Calculated properties

[r2SCAN meta-GGA] Y2Ru2O7 (Fd-3m, No. 227): mean atomic volume Vat (T = 300 K) = 12.00 Å³ per atom, density ρ at T = 300 K = 6.19 g/cm3, static bulk modulus = 208 GPa, bulk modulus of elasticity at 0 K = 203 GPa, bulk modulus of elasticity at 300 K = 200 GPa, constant-pressure heat capacity at 300 K = 217 J/(mol K)
[PBEsol+DMFT] Be4FeGe (F-43m, No. 216): Sommerfeld coefficient = 1.638 mJ/(mol K²)
[r2SCAN meta-GGA] Ti2CuAu2 (C2/m, No. 12): energy above the convex hull = 44 meV per atom, cohesive energy per atom = 4.36 eV/atom, N(EF) = 0.51 per eV per atom, bare electronic specific heat coefficient γ = 6.00 mJ/(mol K²), density ρ = 11.56 g/cm3, ΔHf (incl. SOC) = -0.367 eV/atom
[r²SCAN+rVV10] melt-quenched amorphous SnO2-In2O3 (molar ratio 71.8:28.2) (remark: a learned potential made the glass): vibrational entropy S_vib at 300 K = 2.49 k_B per atom, zero-point vibrational energy = 65.5 meV per atom
[r2SCAN meta-GGA] LiGdP4O12 (C2/c, No. 15): vibrational entropy at 50 K = 20 J/(mol K), vibrational entropy at 100 K = 70 J/(mol K), vibrational entropy at 200 K = 180 J/(mol K), vibrational entropy at 298 K = 279 J/(mol K), vibrational entropy at 600 K = 513 J/(mol K), vibrational entropy at 1000 K = 718 J/(mol K)
[r2SCAN meta-GGA] Pd6Zn2Bi (C2/m, No. 12): energy above the convex hull = 94 meV per atom, cohesive energy per atom = 3.63 eV/atom, N(EF) = 0.54 per eV per atom, bare electronic specific heat coefficient γ = 11.52 mJ/(mol K²), density ρ = 11.22 g/cm3, ΔHf (incl. SOC) = -0.293 eV/atom
[r2SCAN meta-GGA] ordered Sr0.75Ca0.25O (Pm-3m, No. 221): isochoric heat capacity CV at T = 50 K = 9.0 J/(mol K), isochoric heat capacity CV at T = 100 K = 24.0 J/(mol K), isochoric heat capacity CV at T = 200 K = 39.0 J/(mol K), isochoric heat capacity CV at T = 298 K = 44.4 J/(mol K), isochoric heat capacity CV at T = 600 K = 48.4 J/(mol K), isochoric heat capacity CV at T = 1000 K = 49.4 J/(mol K)
[PBEsol+DMFT] WNb2S4Se2 (P-6m2): Sommerfeld coefficient = 16.560 mJ/(mol K²)
[r2SCAN meta-GGA] Na2Ba3Pd (Cmmm, No. 65): energy above the convex hull = 25 meV per atom, cohesive energy per atom = 2.29 eV/atom, N(EF) = 0.62 per eV per atom, bare electronic specific heat coefficient γ = 8.82 mJ/(mol K²), density ρ = 3.27 g/cm3
[r2SCAN meta-GGA] MgHf4SnC2 (P-6m2, No. 187): energy above the convex hull = 39 meV per atom, cohesive energy per atom = 6.40 eV/atom, N(EF) = 0.30 per eV per atom, bare electronic specific heat coefficient γ = 5.60 mJ/(mol K²), density ρ = 10.28 g/cm3, ΔHf (incl. SOC) = -0.694 eV/atom
[PBEsol+DMFT] Cr3N2 (R-3m, No. 166): Sommerfeld coefficient = 13.265 mJ/(mol K²)
[PBEsol+DMFT] Ni5SiSeS (Cmcm): Sommerfeld coefficient = 12.256 mJ/(mol K²)
[r2SCAN meta-GGA] ScPt9Al2 (P4/mmm, No. 123): energy above the convex hull = 9 meV per atom, cohesive energy per atom = 6.05 eV/atom, N(EF) = 0.63 per eV per atom, bare electronic specific heat coefficient γ = 17.9 mJ/(mol K²), density ρ = 17.05 g/cm3, ΔHf (incl. SOC) = -0.827 eV/atom
[r2SCAN meta-GGA] Sr3La4O9 (R3, No. 146): isochoric heat capacity CV at T = 50 K = 99 J/(mol K), isochoric heat capacity CV at T = 100 K = 203 J/(mol K), isochoric heat capacity CV at T = 200 K = 310 J/(mol K), isochoric heat capacity CV at T = 298 K = 352 J/(mol K), isochoric heat capacity CV at T = 600 K = 386 J/(mol K), isochoric heat capacity CV at T = 1000 K = 394 J/(mol K)
[r²SCAN, harmonic, at constant volume] La6Sn3O2 (I4/mmm, No. 139): harmonic heat capacity CV at 298 K (r2SCAN) = 263 J/(mol K)
[r2SCAN meta-GGA] AuAg (Pmmn, No. 59): lowest optical-branch frequency at the BZ center (negative for an imaginary mode) = 50.16 1/cm, αV/3 (300 K) = 18.44 ppm/K, mean Gruneisen parameter ⟨γ⟩ (300 K) = 2.989, isobaric heat capacity Cp at T = 300 K = 51.78 J/(mol K), entropy at 298.15 K = 93.14 J/(mol K) [observed: Au0.5Ag0.5 (alloy, Fm-3m): linear thermal expansion coefficient 16.4 10⁻⁶/K (273 to 373 K, weighing in water at several temperatures)]